1. Ca₂AgSn₅ (No. 121): r2SCAN nearest neighbours (Ag–Sn) 2.91 Å, nearest neighbours (Sn–Sn) 2.98 Å, nearest neighbours (Ca–Sn) 3.30 Å
2. PaCoP (No. 164): r2SCAN interband ε2 (3 eV) 14, interband ε2 (5 eV) 9.3
3. NaOsAsO₆ (No. 5): r2SCAN electron mass (at 2° from c) 5.8 m_e, electron mass (along b) 8.5 m_e
4. Zr2TaNb3N2 (Imma): r2SCAN formation energy -0.94 eV per atom
5. SrZn2P2 (P-3m1), (11-20) surface, 8.1 Å film: HLE16 surface ionization energy 4.95 eV [experiment: SrZn2P2 (P-3m1): surface ionisation energy = 5 eV (powder, photoelectron yield spectroscopy)]
6. Cs₂MgZnF₆ (No. 166): r2SCAN energy above hull 10 meV/atom, cohesive energy 4.12 eV/atom, density 4.91 g/cm³
7. Fm3̄m TiN(100)/F4̄3m LiZnP(110): r2SCAN+rVV10 (remark: this method failed a lab check: work of separation) work of separation 0.791 J/m²
8. Sr₃Lu₄O₉ (No. 155): r2SCAN mean electron effective mass 0.50 electron masses
9. BaAl₂Te₄ (No. 125), missing Al atom (v_Al), 2d site at (0.75, 0.25, 0.5): r2SCAN+rVV10 with HSE06 band edges transition level above valence band (+1/0) 0.80 eV, transition level below conduction band (+1/0) 1.45 eV, transition level above valence band (0/-1) 1.11 eV, transition level below conduction band (0/-1) 1.14 eV, transition level above valence band (-2/-3) 1.92 eV, transition level below conduction band (-2/-3) 0.33 eV
10. C₁₄H₁₂CuN₆O₂S₂ (No. 2): r2SCAN+rVV10 calculated band gap 1.24 eV
11. Sr₃Pb₅O₈ (No. 8): LDA (remark: doubtful: it includes the strain energy of another functional's geometry) formation energy -2.06 eV per atom
12. SbAs₃Se₂Te₄ (No. 6): BEEF-vdW median energy of the optical transitions 1.869 eV
13. Mg₃TiO₃N (No. 123): r2SCAN net magnetic moment 0.00 μB per atom
14. IrPd₃ (No. 139): r2SCAN resistivity times mean free path along worst axis 10.0 ×10⁻¹⁶ Ω m²
15. chalcopyrite AgInS₂: r2SCAN+rVV10 volume 24.2 Å³ per atom [experiment: volume = 24.16 Å³/atom (diffraction)]
16. BiGaS₃ (No. 40), free carriers (electrons): HSE06 with spin–orbit coupling highest power factor over relaxation time (300 K) 4.9 ×10¹⁰ W/(m K² s), highest power factor over relaxation time (600 K) 11 ×10¹⁰ W/(m K² s), highest power factor over relaxation time (900 K) 17 ×10¹⁰ W/(m K² s)
17. Ba₂Mg₄CoPt (No. 38), ordering with Amm2 symmetry, 44% of pairs unlike: HSE06 density of states within about 0.4 eV of the Fermi level 0.501 states/eV per atom, spin polarisation near the Fermi level -1.39 %, largest spin moment on one atom 1.982 μB
18. Mg2RhPt (Fm-3m): r2SCAN bulk modulus 135 GPa
19. K₂C₃O₃N₃H (No. 63): r2SCAN bulk over shear modulus 2.29, longitudinal sound speed 4.86 km/s, transverse sound speed 2.56 km/s, mean sound speed 2.86 km/s, Debye temperature 368 K, minimum lattice thermal conductivity 1.0 W/(m K)
20. Pm3̄m HoTl(100)/Fm3̄m TiN(100): r2SCAN+rVV10 work of separation 2.14 J/m², shortest distance across 2.33 Å, contact potential 0.646 eV
21. CaAl₂Te₄ (No. 125): r2SCAN (remark: without LO-TO splitting) highest zone-center phonon frequency 371 cm⁻¹
22. Y3Ru8B6 (Fmmm): r2SCAN mean Bader basin volume (Y) 14.3 Å³, mean Bader basin volume (Ru) 16.5 Å³, mean Bader basin volume (B) 8.8 Å³
23. ScGa3 on Ge(111): r2SCAN interface energy 0.57 J/m²
24. MgTi₃Ta₂Mo₂C₈ (No. 166): r2SCAN net magnetic moment 0.00 μB per atom
25. Na₃AsS₃ (No. 198), Na on the As site (Na_As): HSE06 transition level above valence band (+2/0) 1.15 eV, transition level below conduction band (+2/0) 2.28 eV, transition level above valence band (0/-2) 1.78 eV, transition level below conduction band (0/-2) 1.65 eV
26. tetragonal LiYF₄, for T = 600 K: r2SCAN lattice thermal conductivity within one 100 nm grain (a) 2.3 W/(m K), lattice thermal conductivity within one 100 nm grain (b) 2.3 W/(m K), lattice thermal conductivity within one 100 nm grain (c) 2.9 W/(m K)
27. Al₃PAsSb (No. 156), (112̄0) biaxial strain, ε_∥ = +2.4%, ε_⊥ = 0: HSE06 calculated band gap 1.06 eV
28. SnNb3O6 (P63/mcm): r2SCAN (remark: In frozen waves, with the same functional and other k-points, the mode nearest to the one at 148 cm⁻¹ lies at 158, so that frequency is doubtful) highest mode slope 3.9 cm-1/GPa, highest mode Gruneisen parameter 0.67, least Gruneisen parameter of modes from 50 cm-1 -0.02, bulk modulus 116 GPa
29. In3AlAs4 (P-43m), Mn on In's site: r2SCAN+rVV10, against HSE06's band edges defect's acceptor level, above the valence-band top 0.30 eV, defect's deepest level, from the nearer band edge 0.30 eV, peak of the defect's emission 0.58 eV, defect's classical barrier to capture 0.57 eV
30. IrTeO6 (R-3): r2SCAN net magnetic moment 0.00 μB per atom
31. C₁₂H₂₄N₂S₂ (No. 2), at p = 3 GPa: rVV10 volume 7.6 Å³ per atom
32. BaCaAs₂O₇ (No. 2), mobile holes (h⁺): r2SCAN with spin–orbit coupling (remark: The holes are so heavy that they may hop rather than move in bands, which the calculation assumes) highest power factor over relaxation time (300 K) 7.3 ×10¹⁰ W/(m K² s), highest power factor over relaxation time (600 K) 8.0 ×10¹⁰ W/(m K² s), highest power factor over relaxation time (900 K) 7.9 ×10¹⁰ W/(m K² s)